DFT results

Q: What does r2SCAN, against HSE06's band edges give for vanadium at the silicon position in Ca₃Si₂O₇ (tricalcium disilicate) in P2₁/c?
A: The donor ionization energy is 2.57 eV, the acceptor CTL w.r.t. VBM is 4.92 eV, the deepest defect transition level, from the nearer of the VBM and CBM is 2.57 eV, the defect emission peak energy is 2.23 eV and the classical energy barrier to non-radiative capture at the defect is 0.91 eV.

Q: What does r2SCAN give for monoclinic YLiO₂ in P2₁/c?
A: The √⟨u_a²⟩ of Li at 298 K is 0.146 Å, the rms displacement of Li along the b axis at 298 K is 0.101 Å, the rms vibrational amplitude of lithium in the c direction at 298 K is 0.168 Å, the √⟨u_a²⟩ of Y at 298 K is 0.068 Å, the rms displacement of Y along the b axis at 298 K is 0.067 Å and the rms vibrational amplitude of yttrium in the c direction at 298 K is 0.067 Å.

Q: What does r2SCAN+rVV10 with HSE06 band edges give for P6/mmm NbB2(0001) on F-43m SiC(111)B, fit 2 (remark: this method failed a lab check: a barrier's change between two metals on one substrate)?
A: The φBn is -0.163 eV and the φBp is 2.39 eV.

Q: What does r2SCAN give for neutral sulfur on the tellurium site (S(Te)) (next to 1 Ga and 2 In) in Ga₂In₂STe₅ in Cm (30-atom cell)?
A: The mean radial displacement of the defect's first coordination shell (positive outward) is -0.131 Å and the largest displacement magnitude among host-lattice atoms is 0.187 Å.

Q: What does HSE06 give for MnNiO₃ in C2/m?
A: The calculated smallest direct gap is 3.38 eV, the density is 5.21 g/cm³ and the decomposition energy (negative if stable) is 69 meV per atom.
In the lab, MnNiO3 (rhombohedral, R-3) shows a band gap of 2.2 eV (nanostructure, UV-visible absorption).

Q: What does rVV10 give for SnBrI₃ in P2₁?
A: The G_VRH is 3.84 GPa, the VRH Young's modulus is 10.09 GPa and the Poisson's ratio (Hill) is 0.315.

Task: estimate the r2SCAN result for ordered Ba₀.₇₅Ca₀.₂₅Mg₂ in R3m.
Answer: free-carrier plasma frequency 2.91 eV, RMS Fermi velocity 3.30 ×10⁵ m/s, ρλ 21.2 ×10⁻¹⁶ Ω m², ωp,min 2.64 eV, ħω_p (max) 3.04 eV and figure of merit ρλ along the optimal transport axis 19.7 ×10⁻¹⁶ Ω m²

Task: estimate the r2SCAN+rVV10 result for PtTe₂F in C2/m.
Answer: average on-site force constant of Pt 207 N/m, average on-site force constant of Te 159 N/m and average on-site force constant of F 62 N/m

Q: What does r2SCAN give for In₄PdNiBa₂ in Amm2?
A: The absolute value of eQV_zz/h at the palladium nucleus is 119 MHz and the frequency of the uppermost Pd NQR line is 35.8 MHz.

Q: What does r2SCAN give for Al₃AuSc₆ in P2₁/m?
A: The Sc 3d contribution to N(EF) in states per eV per Sc atom is 0.83, the Au 5d contribution to N(EF) in states per eV per Au atom is 0.080 and the Al 3p contribution to N(EF) in states per eV per Al atom is 0.24.

Task: estimate the SOGGA result for SrTa₂O₆ (strontium metatantalate) in P4/mmm.
Answer: ΔHf -3.02 eV per atom

Q: What does r2SCAN give for ZnAu₅La in I4̄m2?
A: The absolute value of eQV_zz/h at the zinc nucleus is 9.48 MHz and the frequency of the uppermost Zn NQR line is 2.84 MHz.

Q: What does r2SCAN+U+rVV10 give for VMoO₅ (vanadyl molybdate) in P1?
A: The E above hull is 32 meV per atom and the density is 4.21 g/cm³.

Task: estimate the r2SCAN result for ordered Mg₂In₂.₅Al₀.₅ in P4/m.
Answer: calculated energy band gap 0.00 eV

Q: What does r2SCAN+rVV10 give for Cd₂Si₂BiP₃ in C2?
A: The density is 5.15 g/cm³, the decomposition energy (negative if stable) is 112 meV per atom and the cohesive energy per atom is 3.28 eV per atom.

Q: What does r2SCAN give for CaGa2O4 in P21/c?
A: The ΔHf is -2.46 eV per atom.

Q: What does r2SCAN+rVV10 give for amorphous Ge₁₃Te₃₇Se₅₀ (remark: a learned potential made the glass; this method failed its lab check; its conductivities tend to be low)?
A: The κAF(600 K) is 0.131 W m⁻¹ K⁻¹.

Q: What does r2SCAN+DMFT at 600 K with J = 0.9 eV and a fixed double counting, paramagnetic give for Mn₃Zr₂Si in P6₃/mmc (j: 0.9, double counting: fixed, bands: r2scan, kelvin: 600)?
A: The PM-state E_gap (DMFT) is 0.0 eV, the maximum persistent local moment μ_loc (one Cartesian component, paramagnetic DMFT) is 1.93 μ_B and the maximum root-mean-square z component of the instantaneous local moment in DMFT is 2.77 μ_B.

Task: estimate the DD-r2SCANH with spin-orbit coupling result for stibnite antimony trisulfide in Pnma.
Answer: difference between the lowest direct and fundamental band gaps (E_dir − Eg) in DD-r2SCANH 0.09 eV

Task: estimate the r2SCAN with HSE06 band edges result for silicon at the aluminum position (Si(Al)) in AlAgSeS in Cc.
Answer: number of unpaired spins in charge state +1 0.00, number of unpaired spins in charge state 0 1 and number of unpaired spins in charge state -1 0.00

Task: estimate the r2SCAN+rVV10 shifted to the HSE06 gap result for GdNa₂CsBr₆ in R3.
Answer: refractive index n (λ → ∞) 1.68, ion-clamped dielectric constant 2.83, n(589 nm) 1.70, optical anisotropy Δn in the long-wavelength limit 0.004, birefringence at 589 nm 0.004 and reciprocal dispersive power 43

Task: estimate the PBEsol+DMFT result for CaFeOTe in P21/m.
Answer: largest long-lived d-shell local moment in the paramagnetic state 3.768 μ_B and largest instantaneous d-electron local moment 3.803 μ_B

Q: What does r2SCAN give for BeCo₂Si in P4/mmm?
A: The average volume per atom is 9.4 Å3/atom.

Task: estimate the r2SCAN+rVV10 result for La2OSe2 in Pnma.
Answer: electron occupation of the 5d subshell per lanthanum atom 1.5, normalized first moment of the occupied La 5d projected density of states about the VBM -2.61 eV, electron occupation of the 4f subshell per lanthanum atom 0.2, normalized first moment of the occupied La 4f projected density of states about the VBM -1.61 eV, electron occupation of the 2p subshell per oxygen atom 4.7 and normalized first moment of the occupied O 2p projected density of states about the VBM -2.90 eV

Task: estimate the r2SCAN+U result for FeCmTeO₆ in P3̄1c.
Answer: absolute local spin moment on Fe including SOC 4.01 μ_B, size of the spin moment μS per curium atom with spin-orbit interaction included 6.27 μ_B and spin contribution to the total magnetic moment with SOC 1.84 μB per formula unit

Q: What does optB88-vdW give for tungsten at the scandium position (W(Sc)) (next to 9 Ag and 1 Au) in Ag₃AuSc₂ in P4mm (1 in 8)?
A: The DOS within ~0.4 eV of EF is 0.421 states/eV per atom.

Task: estimate the r2SCAN+U result for BaSrCeCrO6 in P1.
Answer: ΔHf -3.01 eV per atom

Task: estimate the r2SCAN result for wurtz-kesterite ZnLi₂GeSe₄.
Answer: mean Bader atomic volume of lithium 3.9 Å3, mean Bader atomic volume of zinc 14.9 Å3, mean Bader atomic volume of germanium 15.7 Å3 and mean Bader atomic volume of selenium 37.3 Å3

Task: estimate the r2SCAN+rVV10 result for Th₄Ge₃Bi in Pmmm.
Answer: shear modulus 49 GPa and Young's modulus E 125 GPa

Q: What does r2SCAN give for Al₃NbTi₂ in Cmmm?
A: The ε1 at 633 nm is 0.28 and the imaginary permittivity ε″ at 633 nm is 17.

Q: What does r2SCAN give for FeY₂Ge₂ in C2/m?
A: The elastic modulus c46 is 4.3 GPa.

Q: What does r2SCAN give for CoMnHf₂ in P4/mmm?
A: The shortest Hf–Co bond length is 2.72 Å and the shortest Hf–Mn bond length is 2.72 Å.